DFT results

At the r2SCAN+rVV10 level, amorphous Ge–As–Te–Se (32 at.% Ge, 12 at.% As, 28 at.% Te and 28 at.% Se) (remark: a learned potential made the glass) shows a vibrational contribution to the entropy at 300 K of 5.11 k_B per atom and a phonon zero-point energy of 24.9 meV/atom.

At the r²SCAN level, Pd<sub>2</sub>PtTe<sub>4</sub> [C2/m, No. 12] shows a distance to the convex hull of 88 meV/atom, a cohesive energy of 3.59 eV atom⁻¹, a D(E<sub>F</sub>) of 0.47 per eV per atom, a band value of the electronic specific heat coefficient of 7.70 mJ/(mol K²), a mass per unit volume of 9.24 g/cm3 and an E<sub>form</sub> (SOC) of -0.292 eV atom⁻¹.

According to r²SCAN, ordered Ba<sub>0.5</sub>Sr<sub>0.5</sub>Ga [P4/mmm, No. 123] has a distance to the convex hull of 113 meV/atom, a cohesive energy of 2.76 eV atom⁻¹, a D(E<sub>F</sub>) of 0.54 per eV per atom, a band value of the electronic specific heat coefficient of 2.54 mJ/(mol K²) and a mass per unit volume of 4.79 g/cm3.

According to r²SCAN, Mn<sub>2</sub>InCr<sub>3</sub>Se<sub>8</sub> [R-3m, No. 166] has a phonon entropy S<sub>ph</sub>(50 K) of 49 J/(mol K), a phonon entropy S<sub>ph</sub>(100 K) of 160 J/(mol K), a phonon entropy S<sub>ph</sub>(200 K) of 347 J/(mol K), a phonon entropy S<sub>ph</sub>(298 K) of 475 J/(mol K), a phonon entropy S<sub>ph</sub>(600 K) of 711 J/(mol K) and a phonon entropy S<sub>ph</sub>(1000 K) of 888 J/(mol K).

At the PBEsol+DMFT level, Ir<sub>7</sub>Ni<sub>2</sub> [P-31m, No. 162] shows an electronic specific heat coefficient of 27.288 mJ/(mol K²).

According to r²SCAN, Ca5Ga2N4 [Cmce] has a phonon entropy S<sub>ph</sub>(50 K) of 16 J/(mol K), a phonon entropy S<sub>ph</sub>(100 K) of 67 J/(mol K), a phonon entropy S<sub>ph</sub>(200 K) of 176 J/(mol K), a phonon entropy S<sub>ph</sub>(298 K) of 263 J/(mol K), a phonon entropy S<sub>ph</sub>(600 K) of 438 J/(mol K) and a phonon entropy S<sub>ph</sub>(1000 K) of 574 J/(mol K).

At the r²SCAN level, Ag<sub>2</sub>Au<sub>7</sub>Zn<sub>2</sub> [P-1, No. 2] shows a distance to the convex hull of 57 meV/atom, a cohesive energy of 3.04 eV atom⁻¹, a D(E<sub>F</sub>) of 0.26 per eV per atom, a band value of the electronic specific heat coefficient of 6.8 mJ/(mol K²), a mass per unit volume of 15.02 g/cm3 and an E<sub>form</sub> (SOC) of -0.076 eV atom⁻¹.

At the r2SCAN+rVV10 level, amorphous Si–Se (42 at.% Si and 58 at.% Se) (remark: a learned potential made the glass) shows a vibrational contribution to the entropy at 300 K of 3.88 k_B per atom and a phonon zero-point energy of 42.6 meV/atom.

According to r²SCAN, Mg4TiNb3N8 [R-3m] has a distance to the convex hull of 67 meV/atom, a cohesive energy of 5.63 eV atom⁻¹, a D(E<sub>F</sub>) of 0.27 per eV per atom, a band value of the electronic specific heat coefficient of 10.4 mJ/(mol K²) and a mass per unit volume of 5.41 g/cm3.

According to r2SCAN+rVV10, amorphous AlHfO (atomic ratio Al:Hf:O = 25:12.5:62.5) (remark: a learned potential made the glass) has a vibrational contribution to the entropy at 300 K of 1.91 k_B per atom and a phonon zero-point energy of 82.1 meV/atom.

According to r²SCAN, Ba5Pt2Au2 [Cmce] has a distance to the convex hull of 14 meV/atom, a cohesive energy of 3.93 eV atom⁻¹, a D(E<sub>F</sub>) of 0.46 per eV per atom, a band value of the electronic specific heat coefficient of 9.81 mJ/(mol K²), a mass per unit volume of 8.05 g/cm3 and an E<sub>form</sub> (SOC) of -0.743 eV atom⁻¹.

At the r²SCAN level, VFe<sub>6</sub>Si<sub>5</sub> [Immm, No. 71] shows a distance to the convex hull of 7 meV/atom, a cohesive energy of 4.97 eV atom⁻¹, a D(E<sub>F</sub>) of 0.14 per eV per atom, a band value of the electronic specific heat coefficient of 4.0 mJ/(mol K²) and a mass per unit volume of 6.97 g/cm3.

According to r²SCAN, Ba2Au4Zn3Ge [P-4m2] has a distance to the convex hull of 46 meV/atom, a cohesive energy of 3.15 eV atom⁻¹, a D(E<sub>F</sub>) of 0.35 per eV per atom, a band value of the electronic specific heat coefficient of 8.3 mJ/(mol K²), a mass per unit volume of 9.79 g/cm3 and an E<sub>form</sub> (SOC) of -0.554 eV atom⁻¹.

Measurements on Cu (Fm-3m) find a standard entropy of 33.2 J/(mol K) (298.15 K, evaluated compilation). At the r²SCAN level, hcp Cu [P6<sub>3</sub>/mmc, No. 194] shows a S(298.15 K) of 32.08 J/(mol K).

As measured, Li2O2 (hexagonal, P63/mmc) has a heat capacity of 16.9 cal/(mol K) (298 K). According to r²SCAN, Li2O2 [P42/mnm] has a heat capacity C<sub>v</sub> at 50 K of 6.8 J/(mol K), a heat capacity C<sub>v</sub> at 100 K of 24.0 J/(mol K), a heat capacity C<sub>v</sub> at 200 K of 53.6 J/(mol K), a heat capacity C<sub>v</sub> at 298 K of 71.2 J/(mol K), a heat capacity C<sub>v</sub> at 600 K of 90.4 J/(mol K) and a heat capacity C<sub>v</sub> at 1000 K of 96.0 J/(mol K).

According to r2SCAN+U, Ca<sub>2</sub>MnRhO<sub>6</sub> [C2/m, No. 12] has a distance to the convex hull of 61 meV/atom, a D(E<sub>F</sub>) of 0.37 per eV per atom, a band value of the electronic specific heat coefficient of 8.8 mJ/(mol K²) and a mass per unit volume of 5.10 g/cm3.

According to r2SCAN+rVV10, CaLa2InO [P4/mmm] has a distance to the convex hull of 33 meV/atom, a cohesive energy of 4.84 eV atom⁻¹, a D(E<sub>F</sub>) of 0.47 per eV per atom, a band value of the electronic specific heat coefficient of 5.55 mJ/(mol K²) and a mass per unit volume of 5.97 g/cm3.

At the r²SCAN level, Sr<sub>3</sub>PaPu<sub>2</sub>N<sub>6</sub> [C2/m, No. 12] shows a distance to the convex hull of 12 meV/atom, a cohesive energy of 5.35 eV atom⁻¹, a D(E<sub>F</sub>) of 0.42 per eV per atom, a band value of the electronic specific heat coefficient of 11.9 mJ/(mol K²), a mass per unit volume of 8.77 g/cm3 and an E<sub>form</sub> (SOC) of -1.461 eV atom⁻¹.

According to PBEsol+DMFT, Ti<sub>2</sub>SnP [P6<sub>3</sub>/mmc, No. 194] has an electronic specific heat coefficient of 12.664 mJ/(mol K²).

According to r²SCAN, antipovite (Cu<sub>5</sub>O<sub>2</sub>(PO<sub>4</sub>)<sub>2</sub>) has a phonon entropy S<sub>ph</sub>(50 K) of 29 J/(mol K), a phonon entropy S<sub>ph</sub>(100 K) of 92 J/(mol K), a phonon entropy S<sub>ph</sub>(200 K) of 218 J/(mol K), a phonon entropy S<sub>ph</sub>(298 K) of 325 J/(mol K), a phonon entropy S<sub>ph</sub>(600 K) of 564 J/(mol K) and a phonon entropy S<sub>ph</sub>(1000 K) of 765 J/(mol K).

According to r²SCAN, Y4PdAg3 [Pmm2] has a distance to the convex hull of 16 meV/atom, a cohesive energy of 4.11 eV atom⁻¹, a D(E<sub>F</sub>) of 0.66 per eV per atom, a band value of the electronic specific heat coefficient of 12.48 mJ/(mol K²) and a mass per unit volume of 6.78 g/cm3.

According to r2SCAN, harmonic, CaIr<sub>2</sub>Si<sub>2</sub> [P4/nmm, No. 129] has a band-edge frequency ratio f<sub>upper</sub>/f<sub>lower</sub> of the first phononic bandgap calculated with r2SCAN (1 if no gap exists) of 1.43, a zero-point energy (r2SCAN) of 39.9 meV/atom and a vib. entropy (298 K, r2SCAN) of 147.5 J/(mol K).

At the r²SCAN level, Y<sub>3</sub>Mg<sub>3</sub>ZnGa<sub>2</sub> [P-62m, No. 189] shows a distance to the convex hull of 0.0 meV/atom, a cohesive energy of 3.26 eV atom⁻¹, a D(E<sub>F</sub>) of 0.39 per eV per atom, a band value of the electronic specific heat coefficient of 8.28 mJ/(mol K²) and a mass per unit volume of 4.48 g/cm3.

According to r²SCAN, the compound Pt<sub>2</sub>In<sub>3</sub> has a relative formation volume ΔV<sub>f</sub>/V<sub>elements</sub> of -8.05 %, a ΔH<sub>f</sub> of -289.50 kJ/mol, a decomposition energy (compound minus competing phases) of 0.70 kJ/mol, a Young's modulus of elasticity of 126.200 GPa, a bulk modulus of elasticity of 127.8 GPa and a modulus of rigidity of 47.3 GPa.

At the r²SCAN level, LaB2C2 [P4/mbm] shows a phonon entropy S<sub>ph</sub>(50 K) of 4.5 J/(mol K), a phonon entropy S<sub>ph</sub>(100 K) of 16.5 J/(mol K), a phonon entropy S<sub>ph</sub>(200 K) of 42.5 J/(mol K), a phonon entropy S<sub>ph</sub>(298 K) of 67.0 J/(mol K), a phonon entropy S<sub>ph</sub>(600 K) of 129.0 J/(mol K) and a phonon entropy S<sub>ph</sub>(1000 K) of 185.5 J/(mol K).

According to r2SCAN+rVV10, harmonic, ScWOs [Cmcm, No. 63] has a band-edge frequency ratio f<sub>upper</sub>/f<sub>lower</sub> of the first phononic bandgap calculated with r2SCAN (1 if no gap exists) of 1, a zero-point energy (r2SCAN) of 30.4 meV/atom and a vib. entropy (298 K, r2SCAN) of 99.9 J/(mol K).

At the r2SCAN, harmonic level, NaLi4F5 [Cmc21] shows a vib. entropy (298 K, r2SCAN) of 198 J/(mol K), a largest vibrational wavenumber at the Brillouin-zone centre (r2SCAN, LO shift omitted) of 599 cm⁻¹, a phonon ω<sub>min</sub> (r2SCAN, negative if imaginary, else 0) of 0 cm⁻¹, a minimum optical phonon frequency at q = 0 (r2SCAN, imaginary given as negative) of 102 cm⁻¹, an average phonon frequency (r2SCAN) of 330 cm⁻¹ and a zero-point energy (r2SCAN) of 61.4 meV/atom.

According to r²SCAN, La<sub>2</sub>Cu<sub>3</sub>Ga [Fmmm, No. 69] has a distance to the convex hull of 37 meV/atom, a cohesive energy of 4.04 eV atom⁻¹, a D(E<sub>F</sub>) of 0.87 per eV per atom, a band value of the electronic specific heat coefficient of 12.30 mJ/(mol K²) and a mass per unit volume of 6.89 g/cm3.

At the r²SCAN level, V2Pt3Zn [P4/mmm] shows a distance to the convex hull of 17 meV/atom, a cohesive energy of 5.29 eV atom⁻¹, a D(E<sub>F</sub>) of 0.55 per eV per atom, a band value of the electronic specific heat coefficient of 7.86 mJ/(mol K²), a mass per unit volume of 14.55 g/cm3 and an E<sub>form</sub> (SOC) of -0.631 eV atom⁻¹.

According to r²SCAN, CrPtB [Cmcm, No. 63] has a distance to the convex hull of 44 meV/atom, a cohesive energy of 5.47 eV atom⁻¹, a D(E<sub>F</sub>) of 0.42 per eV per atom, a band value of the electronic specific heat coefficient of 2.97 mJ/(mol K²), a mass per unit volume of 12.63 g/cm3 and an E<sub>form</sub> (SOC) of -0.336 eV atom⁻¹.

At the r²SCAN level, SrCaAu<sub>2</sub>Zn<sub>2</sub> [P-3m1, No. 164] shows a distance to the convex hull of 9 meV/atom, a cohesive energy of 2.91 eV atom⁻¹, a D(E<sub>F</sub>) of 0.52 per eV per atom, a band value of the electronic specific heat coefficient of 7.44 mJ/(mol K²), a mass per unit volume of 7.72 g/cm3 and an E<sub>form</sub> (SOC) of -0.644 eV atom⁻¹.

According to r²SCAN, Ta<sub>2</sub>Mn<sub>3</sub>Al [P6<sub>3</sub>/mmc, No. 194] has a distance to the convex hull of 0.0 meV/atom, a cohesive energy of 5.08 eV atom⁻¹, a D(E<sub>F</sub>) of 0.49 per eV per atom, a band value of the electronic specific heat coefficient of 6.96 mJ/(mol K²), a mass per unit volume of 10.67 g/cm3 and an E<sub>form</sub> (SOC) of -0.218 eV atom⁻¹.